Simulation summary

With GGA-PBEsol, we obtain for tetragonal Sc3Cu2Zn (space group #123) a V/N of 17.0 Å3/atom.
Calculations on MnZn2 (space group I41/amd) with r²SCAN yield a logarithmic derivative of the magnetic moment with respect to volume of 0.85 and a bulk modulus of elasticity of 88.4 GPa.
Calculations on the Nb 3d photoelectron line of triclinic CuNbO3F (space group #2) (reference: niobium, in space group 229) with r²SCAN yield a VBM-referenced binding energy (BE) of 205.07 eV, a core-level binding energy shift of 2.77 eV, a core-level shift in the initial-state approximation of 0.96 eV and a final-state contribution to the core-level shift of 1.81 eV.
With r²SCAN, we obtain for ScMn2Al10 (space group Cmcm) a C11 of 189 GPa, a C12 of 42.1 GPa, a C13 of 44.6 GPa, a C22 of 209 GPa, a C23 of 40.1 GPa and a C33 of 184 GPa.
With DD-r2SCANH with spin-orbit coupling, we obtain for Ba2YInTe5 (space group Cmc21) (on the r2SCAN+rVV10 structure) a calculated VBM–CBM gap of 1.43 eV. Experiment gives it a band gap of 1.36 eV (powder, diffuse reflectance).
With r²SCAN, we obtain for Pt4Cu3Sn (space group I4/mmm) (remark: metallic, and in good metals electrons carry most of the heat) a K/μ of 3.19, a speed of sound (longitudinal) of 4.32 km s⁻¹, a vt of 2.03 km s⁻¹, an average sound velocity of 2.29 km s⁻¹, a Debye temperature of 280 K and a lower limit of lattice thermal conductivity of 0.79 W/m-K.
Calculations on tetragonal silver tetraiodomercurate (Ag2HgI4) (space group #111) with r2SCAN+rVV10 yield an electric field gradient Vzz at Ag of -0.89 ×10²¹ V/m², an electric field gradient Vzz at I of 31.8 ×10²¹ V/m², an asymmetry parameter of the electric field gradient at I of 0.70, a magnitude of e²qQ/h at the I site of 529 MHz and an I NQR frequency ν_NQR (highest line) of 147 MHz.
With r2SCAN+rVV10, we obtain for amorphous tin indium silicon oxide (In/(Sn+In+Si) = 0.19, Si/(Sn+In+Si) = 0.07) (remark: a learned potential made the glass) a Cahill-Pohl minimum thermal conductivity at 300 K of 0.95 W/m-K, a high-T Cahill-Watson-Pohl minimum thermal conductivity of 1.1 W/m-K, a longitudinal sound speed cL of 5.21 km s⁻¹ and a shear wave speed of 2.65 km s⁻¹.
Calculations on hexagonal Hf3CoGa3Ge2 (space group #189) with r2SCAN + SOC yield an orbital moment of Co for c-axis magnetisation of 0.054 μB and a Co orbital magnetic moment (spin quantization axis along a) of 0.073 μB.
Calculations on n-type conduction in monoclinic Bi2OF4 (space group #15) with r2SCAN + SOC yield a thermoelectric power at 300 K and a carrier density of 1e+18 cm⁻³ of -626 uV/K, a thermoelectric power at 300 K and a carrier density of 1e+19 cm⁻³ of -428 uV/K, a thermoelectric power at 300 K and a carrier density of 1e+20 cm⁻³ of -236 uV/K and a thermoelectric power at 300 K and a carrier density of 1e+21 cm⁻³ of -72 uV/K.
With r²SCAN, we obtain for the a-Al2O3–Mg3Nb interface (remark: a learned potential made the glass) a Φm of the separated electrode of 3.416 eV.
Calculations on LiTeF5 (space group Cc) with r²SCAN yield an electric field gradient Vzz at Li of 0.046 ×10²¹ V/m², an asymmetry parameter of the electric field gradient at Li of 0.97, a magnitude of e²qQ/h at the Li site of 0.044 MHz, a Li NQR frequency ν_NQR (highest line) of 0.025 MHz, an electric field gradient Vzz at Te of -44.0 ×10²¹ V/m² and an asymmetry parameter of the electric field gradient at Te of 0.06.
With r²SCAN, we obtain for Ca2Ir2Si2B (space group C2/m) a worst-axis ρ0λ of 57.8 ×10⁻¹⁶ Ω m².
With HSE, we obtain for Sb migration by the interstitial mechanism in C (space group Fd-3m) (diamond-cubic, charge +1, unpaired electrons: 2) (remark: The final single points moved r2SCAN's barrier by +0.16 eV, so it depends on the k-points, or on which electronic state a run finds; If the spin changes on the way, to 0 unpaired electrons, the barrier in r2SCAN could be as low as 5.20 eV; If the spin changes on the way, to 0 unpaired electrons, the barrier in HSE06 could be as low as 5.27 eV) a 3D migration barrier of 6.43 eV.
Calculations on Na2AgAuF4 (space group Pm) with LDA yield a density of states within about 0.4 eV of the Fermi energy of 0.249 states/eV per atom.
With r²SCAN, we obtain for orthorhombic SrGa4S7 (space group #31) (temperature: 600 K) a frequency ω at which the normalized cumulative κL reaches 50% of 30 cm-1 and a frequency ω at which the normalized cumulative κL reaches 90% of 140 cm-1.
Calculations on hexagonal MoPd3 (space group #194) with PET-OMat-S (machine-learned potential) yield a Hill shear modulus of 77.19 GPa, a modulus of elasticity (Hill average) of 206.6 GPa, an elastic constant C11 of 324.5 GPa, an elastic constant C12 of 162.8 GPa, an elastic constant C13 of 144.4 GPa and an elastic constant C33 of 360.1 GPa.
Calculations on SnS2 (space group R-3m) (+1% biaxial strain in the (10-10) plane) with rev-vdW-DF2 (remark: doubtful) yield a hole effective mass (harmonic mean over directions) of 1.103 m_e.
With r2SCAN+rVV10, we obtain for monoclinic C4H5DyN2O7S (space group #14) an E_form of -1.21 eV per atom.
With r²SCAN, we obtain for ScNi2B (space group P6222) a real part of the relative permittivity at 633 nm of 1.4 and an Im(ε) at 633 nm of 21.
With r2SCAN+rVV10, we obtain for triclinic Ag5S3 (space group #1) a mass per unit volume of 6.79 g/cm3, a formation energy ΔEcp relative to the most competing phases of 38 meV atom⁻¹ and a cohesive energy Ec of 3.20 eV per atom.
With r²SCAN, we obtain for a neutral Bi vacancy defect (Vac(Bi)) in orthorhombic Bi6Cr2O15 (space group #37) (Wyckoff position 8d at (0.18, 0.43, 1), in the Bi-rich limit) a formation energy of 5.77 eV.
With r2SCAN+rVV10, we obtain for Rb3Sc3PaTe8 (space group R-3m) a magnetization M of 0.07 μ_B/atom.
With EV93, we obtain for tetragonal MnCdGe2As4 (space group #82) a magnetization M of 0.62 μ_B/atom.